Calculated properties

When monoclinic In₇P₆As [C2] is calculated with HSE06 hybrid DFT, the theoretical widest gap near the Fermi level is 1.213 eV and the theoretical gap between filled and empty levels is 1.213 eV. When a neutral vacant fluorine site (site 3 of 5) in triclinic Li₃VOF₅ [P1] (30-atom cell) is calculated with r2SCAN meta-GGA, the theoretical widest gap near the Fermi level is 1.760 eV and the theoretical gap between filled and empty levels is 0.000 eV. When a neutral Pd vacancy in tetragonal PdO [P42/mmc] (32-atom cell) is calculated with HSE06 hybrid DFT, the theoretical widest gap near the Fermi level is 0.822 eV and the theoretical gap between filled and empty levels is 0.000 eV. In experiments on undoped PdO (P42/mmc), the optical gap is 0.6 eV (298 K, diffuse reflectance). We ran r2SCAN+D3(BJ) on an antimony-on-phosphorus substitution in tetragonal Zn₂PBr [I4̄2d] (1 in 10) and found that its theoretical widest gap near the Fermi level is 2.112 eV and its theoretical gap between filled and empty levels is 2.112 eV. We ran r2SCAN meta-GGA on an antimony-on-arsenic substitution (site 1 of 3) in monoclinic Al₇P₄As₃ [Cm] (1 in 6) and found that its theoretical widest gap near the Fermi level is 1.528 eV and its theoretical gap between filled and empty levels is 1.528 eV. We ran r2SCAN meta-GGA on a neutral vacant chlorine site in monoclinic LuH₂O₂Cl [P2₁/m] (24-atom cell) and found that its theoretical widest gap near the Fermi level is 3.701 eV and its theoretical gap between filled and empty levels is 0.377 eV. When a phosphorus-on-tin substitution in orthorhombic calcium orthostannate (Ca₂SnO₄) [Pbam] (1 in 4) is calculated with HSE06 hybrid DFT, the theoretical widest gap near the Fermi level is 3.215 eV and the theoretical gap between filled and empty levels is 0.000 eV. When undoped Ca2SnO4 (Pbam) is measured, the band gap is 5.05 eV. We ran HSE06 hybrid DFT on monoclinic lithium hydrogen selenide (LiHSe) [Cc] and found that its theoretical widest gap near the Fermi level is 3.837 eV and its theoretical gap between filled and empty levels is 3.837 eV. We ran HSE06 hybrid DFT on a bismuth-on-antimony substitution in tetragonal ordered In₀.₂Al₀.₈P₀.₂Sb₀.₈ [I4̄] (1 in 12) and found that its theoretical widest gap near the Fermi level is 1.754 eV and its theoretical gap between filled and empty levels is 1.754 eV. When a neutral vacant nitrogen site (site 2 of 4) in monoclinic YScN₂ [P2/m] (24-atom cell) is calculated with HSE06 hybrid DFT, the theoretical widest gap near the Fermi level is 0.575 eV and the theoretical gap between filled and empty levels is 0.000 eV. When a cadmium-on-lanthanum substitution in rhombohedral MgLa₂GeO₆ [R3̄] (1 in 6) is calculated with r2SCAN meta-GGA, the theoretical widest gap near the Fermi level is 4.051 eV and the theoretical gap between filled and empty levels is 0.000 eV. When a neutral O vacancy (site 3 of 4) in CdTiO3 [Pmc21] (40-atom cell) is calculated with HSE06 hybrid DFT, the theoretical widest gap near the Fermi level is 1.807 eV and the theoretical gap between filled and empty levels is 1.526 eV. Measurements on undoped CdTiO3 (Pnma) find a band gap of 2.8 eV (powder, diffuse reflectance). We ran LDA (VWN) on a cadmium-on-antimony substitution (site 1 of 2) in rhombohedral GST124 (GeSb₂Te₄) [R3m] (1 in 8) and found that its theoretical widest gap near the Fermi level is 0.207 eV and its theoretical gap between filled and empty levels is 0.000 eV. When a neutral vacant scandium site (site 1 of 2) in rhombohedral Sc₂CdSnO₆ [R3] (40-atom cell) is calculated with DFT-LDA, the theoretical widest gap near the Fermi level is 2.151 eV and the theoretical gap between filled and empty levels is 0.000 eV. We ran HLE17 on a bromine-on-chlorine substitution in monoclinic CdC₄N₂H₄Cl₂ [C2/m] (1 in 4) and found that its theoretical widest gap near the Fermi level is 2.952 eV and its theoretical gap between filled and empty levels is 2.952 eV. When a neutral vacant chlorine site (1-fold site) in orthorhombic iron tetrachloride (FeCl₄) [Cmmm] (40-atom cell) is calculated with rVV10, the theoretical widest gap near the Fermi level is 0.445 eV and the theoretical gap between filled and empty levels is 0.445 eV.